Laboratory data

| composition | cell volume [Å³], measured |
|---|---|
| RbAlF4 (Pmmn, 24 atoms per cell, diffraction) | 327.1 |
| UCu4Au (AuBe5 type, F-43m, Z = 4, annealed 8 days at 727 C, X-ray diffraction) | 354.7 |
| TlFe3H6S2O14 (R32, hexagonal axes, 78 atoms per cell, 183 K, diffraction) | 817.8 |
| SrH7C2PO8 (P21/c, Z = 4, 298 K, diffraction) | 734.1 |
| GeSe (orthorhombic alpha-GeSe, Pnma, 8 atoms per cell, single crystal, 250.7 K, Pnma setting, single-crystal XRD) | 182.6 |
| Pb2O (Pn-3m, 6 atoms per cell, diffraction) | 155.7 |
| Mg2TiO4 (P4322, 28 atoms per cell, powder diffraction) | 300.4 |
| Ca3SiO5 (R3m, hexagonal axes, 81 atoms per cell, diffraction) | 1061 |
| Li13P4N10Cl3 (Fm-3m, 240 atoms per cell, 298 K, diffraction) | 2704 |
| K3ErV2O8 (P-3m1, Z = 1, 293 K, diffraction) | 227.7 |
| PuAs (NaCl type, Fm-3m, Z = 4) | 201.3 |
| NdH5CS2NO8 (P-1, Z = 2, 293 K, diffraction) | 379.9 |
| Cu2ZnGeSe4 (I-4, Z = 2) | 347.1 |
| Ni2MnGa (cubic austenite, Fm-3m, Z = 4) | 197.4 |
| TlH2C6S4Br4N2 (Pnma, Z = 4, 120 K, diffraction) | 1484 |
| SrB2F8 (Pbca, 88 atoms per cell, 296 K, diffraction) | 1235 |
| KCo2As2 (ThCr2Si2-type tetragonal, I4/mmm, 10 atoms per cell, 295 K, powder x-ray diffraction) | 196.9 |
| HgIn2Te4 (defect stannite, I-42m, 14 atoms per cell, 298 K) | 468.2 |
| K2CsSb (DO3 type, cubic, Fm-3m, Z = 4) | 638.3 |
| Ta5Si3 (W5Si3 type (D8m), I4/mcm, Z = 4) | 491.2 |
| H13C5NO (P21/c, 80 atoms per cell, 205 K, diffraction) | 656.4 |
| TbNiAl (P-62m, 9 atoms per cell, polycrystal, 300 K, X-ray powder diffraction) | 164.2 |
| C4H6O3N2 (P212121, 60 atoms per cell, 293 K, diffraction) | 573.5 |
| Ce2PtIn8 (tetragonal Ho2CoGa8 type, P4/mmm, 11 atoms per cell, single crystal, single-crystal X-ray diffraction) | 267.2 |
| PrCr2Al20 (CeCr2Al20 type, Fd-3m, Z = 8) | 3005 |
| TlPdF3 (perovskite, Pm-3m, 5 atoms per cell) | 79.51 |
| TbCuAs2 (P4/nmm, 8 atoms per cell, 293 K, diffraction) | 150.7 |
| Ba3Si6O12N2 (P-3, Z = 1) | 316.6 |
| V2Cu2O7 (Fdd2, 88 atoms per cell, diffraction) | 1115 |
| SmRh2Si2 (I4/mmm, Z = 2) | 165.1 |
| Er2Ti2O7 (cubic pyrochlore, Fd-3m, Z = 8, 300 K, synchrotron powder XRD) | 1028 |
| ErNiSb (F-43m, Z = 4, polycrystal, powder X-ray diffraction) | 246.2 |